Computed values

At the MACE-MPA-0 (machine-learned potential) level, SrVNiAs2 [No. 119] shows a volume per atom of 20.0 Å3/atom. According to r2SCAN, Sr4Sb6O19 [No. 197] has a volume per atom of 14.2 Å3/atom. At the r2SCAN level, La3Y13O24 [No. 1] shows a volume per atom of 15.6 Å3/atom. At the r2SCAN level, GaPd6Te [No. 123] shows a volume per atom of 15.7 Å3/atom. According to r2SCAN, CuCoS2 [No. 166] has a volume per atom of 16.1 Å3/atom. At the r2SCAN level, Ca2Pt6As [No. 12] shows a volume per atom of 18.1 Å3/atom. At the MS1 level, ordered Mg0.5Zn0.5S [No. 122] (+2% uniaxial strain along [110]) shows a volume per atom of 21.4 Å3/atom. According to HSE06, O3-LiCrO2 has a volume per atom of 8.7 Å3/atom. Experiment gives it a volume of 8.76 Å³/atom (diffraction). According to r2SCAN+rVV10, KAgBr3 [No. 167] has a volume per atom of 29.3 Å3/atom. According to PET-OMat-S (machine-learned potential), Sc2Ir3Zn [P-3m1] has a volume per atom of 15.9 Å3/atom. At the OFR2 level, LiAlGe [F-43m] shows a volume per atom of 17.5 Å3/atom. Experimentally, it has a volume of 17.81 Å³/atom (293 K, diffraction). At the r2SCAN level, Am3SbO7 [No. 2] shows a volume per atom of 14.3 Å3/atom. According to EAM (force field), TiCoNiAl2 [No. 6] (1 + 1 superlattice) (remark: doubtful: it relaxed to a cell whose proportions differ from the given one's by over 8%) has a volume per atom of 14.7 Å3/atom. According to r2SCAN, LaPd5P [No. 123] has a volume per atom of 17.1 Å3/atom. According to HSE06, Ta9VO25 [No. 82] has a volume per atom of 13.5 Å3/atom. According to r2SCAN+rVV10, CuCdAlTe3 [No. 8] has a volume per atom of 29.4 Å3/atom. At the PET-OMat-S+D3(BJ) (machine-learned potential) level, CB4Cl6O [No. 160] (at 4.5 GPa) shows a volume per atom of 17.1 Å3/atom. As measured, CB4Cl6O (R3m) at ambient pressure has a volume of 22.69 Å³/atom (292 K, diffraction). According to r2SCAN+rVV10, MgSnN2 [No. 122] has a volume per atom of 13.8 Å3/atom. According to r2SCAN+U, CaCoTi(PO4)3 [No. 161] has a volume per atom of 12.7 Å3/atom. At the PBEsol level, MgHfIrAl [No. 216] shows a volume per atom of 16.5 Å3/atom. At the r2SCAN level, Zr3AuZn3 [Imm2] shows a volume per atom of 18.5 Å3/atom. According to r2SCAN, C5N4 [R3c] has a volume per atom of 15.8 Å3/atom. According to r2SCAN+rVV10, BiScTe3 [No. 160] has a volume per atom of 32.3 Å3/atom. According to r2SCAN, Ba3SrTaNbO9 [No. 156] (+3% biaxial strain in the (0001) plane) has a volume per atom of 16.0 Å3/atom. At the PBEsol level, Mo3CrN4 [R-3m] shows a volume per atom of 9.5 Å3/atom. At the LDA level, Ta2Nb2Pt [No. 8] (+3.6% uniaxial strain along [010]) shows a volume per atom of 16.8 Å3/atom. At the rMS-RPBEl level, Nb2MoRu4Ag [No. 123] (-1% biaxial strain in the (001) plane) shows a volume per atom of 15.3 Å3/atom. At the HSE06 level, Er2ScInO [No. 123] (remark: doubtful) shows a volume per atom of 20.0 Å3/atom. At the LDA level, MgAgAs-type LuNiSb shows a volume per atom of 18.9 Å3/atom. Experiment gives LuNiSb (F-43m) a volume of 20.04 Å³/atom (diffraction). According to r2SCAN+rVV10, GdGaI [No. 164] has a volume per atom of 29.1 Å3/atom. According to r2SCAN, Co3Ni2 [No. 166] has a volume per atom of 10.7 Å3/atom. At the PBEsol level, La6Al2CO [No. 225] shows a volume per atom of 25.8 Å3/atom.